Simulation summary

Calculations on Mg2Sc2Li in I4/mmm (+2% biaxial strain in the (100) plane) with r2SCAN yield a volume of 22.8 Å³/atom.
Calculations on HfTiNb4 in C2/m (2 + 2 superlattice) with PBEsol yield a volume of 17.9 Å³/atom.
With r2SCAN, we obtain for Cr3Si5B in Pmmm, no. 47 a volume of 10.9 Å³/atom.
With PET-OMAD-S (machine-learned potential), we obtain for the magnesium bismuth nitride Mg6Bi2N in Fm-3m, no. 225 a volume of 20.2 Å³/atom.
With r2SCAN, we obtain for Ag3Mg2F7 in I4/mmm a volume of 12.7 Å³/atom.
With r2SCAN, we obtain for Ba3Rh2O9 in P63/mmc a volume of 14.9 Å³/atom.
With SevenNet-l3i5 (machine-learned potential), we obtain for ordered CsTa0.25Nb0.75N2 in P-4, no. 81 a volume of 22.0 Å³/atom.
With r2SCAN, we obtain for a random alloy of GdAl0.125Ga0.875O3 in Pnma a volume of 11.1 Å³/atom.
Calculations on potassium difluoroiodate (KIO2F2) in Pca21, no. 29 with r2SCAN yield a volume of 17.5 Å³/atom. Measurements on KIO2F2 (Pca21) find a volume of 17.53 Å³/atom (diffraction).
Calculations on ScRh4Ge2 in Pnma with r2SCAN yield a volume of 14.8 Å³/atom.
Calculations on the La-Ga-Bi compound La5Ga2Bi2 in Cmce, no. 64 with r2SCAN+rVV10 yield a volume of 32.3 Å³/atom.
Calculations on the Co-Ni compound Co2Ni in Cmcm, no. 63 with r2SCAN yield a volume of 10.6 Å³/atom.
With r2SCAN+rVV10, we obtain for the cesium lanthanum cadmium selenide CsLaCdSe3 in Cmcm, no. 63 a volume of 33.4 Å³/atom.
Calculations on Sr2Cu3O5 in Cmmm (-2% biaxial strain in the (010) plane) with MACE-MPA-0 (machine-learned potential) yield a volume of 13.2 Å³/atom.
Calculations on the Cd-Sc-Ir compound CdSc4Ir2 in R-3m, no. 166 with HSE06 yield a volume of 19.8 Å³/atom.
Calculations on the titanium indium tin carbide Ti4InSnC2 in P-6m2, no. 187 with SCAN yield a volume of 14.8 Å³/atom.
With r2SCAN, we obtain for the calcium lead selenide Ca3PbSe4 in Pmmm, no. 47 a volume of 27.1 Å³/atom.
With r2SCAN, we obtain for the calcium silver gold nitride Ca4AgAuN2 in Amm2, no. 38 (superlattice, 1/1 stacking) a volume of 20.0 Å³/atom.
With MACE-MPA-0 (machine-learned potential), we obtain for AgBi3O6 in P2/m a volume of 16.0 Å³/atom.
With MACE-MPA-0 (machine-learned potential), we obtain for AgCd2GaSe2S2 in Fmm2 a volume of 26.1 Å³/atom.
With MACE-MPA-0 (machine-learned potential), we obtain for the cesium potassium chromium telluride Cs2KCr3Te6 in C2/m, no. 12 a volume of 32.6 Å³/atom.
With r2SCAN+D3(BJ), we obtain for the hafnium tin selenide HfSn2Se6 in R-3, no. 148 (+1.2% [11-20] uniaxial strain) a volume of 26.5 Å³/atom.
Calculations on La2Ni3ZnGa4 in P-4m2 with r2SCAN yield a volume of 17.9 Å³/atom.
With r2SCAN, we obtain for cobalt(II) telluride (CoTe) in P63/mmc, no. 194 a volume of 18.7 Å³/atom.
Calculations on AlSiSb in P3m1, no. 156 (+3% (11-20) biaxial strain) with PBEsol yield a volume of 27.2 Å³/atom.
With r2SCAN+rVV10, we obtain for the lithium copper chloride LiCuCl4 in P21/c, no. 14 a volume of 20.3 Å³/atom.
With r2SCAN, we obtain for the magnesium nickel palladium arsenide Mg2NiPdAs2 in Ibam, no. 72 a volume of 16.6 Å³/atom.
Calculations on the strontium bismuth oxide SrBi2O4 in C2/m, no. 12 (-1% [001] uniaxial strain) with r2SCAN+rVV10 yield a volume of 17.6 Å³/atom.
With rev-vdW-DF2, we obtain for CaGeBi in Cmcm, no. 63 a volume of 27.2 Å³/atom.
Calculations on ordered Zr0.25Hf0.75N in Cmmm, no. 65 with MACE-MPA-0 (machine-learned potential) yield a volume of 11.8 Å³/atom.
With r2SCAN+rVV10, we obtain for platinum manganese (MnPt) in Pmma, no. 51 a volume of 14.8 Å³/atom. As measured, MnPt (P4/mmm) has a volume of 14.66 Å³/atom (diffraction).
With r2SCAN+U, we obtain for the indium chromium oxide InCrO4 in Cmcm, no. 63 a volume of 13.2 Å³/atom.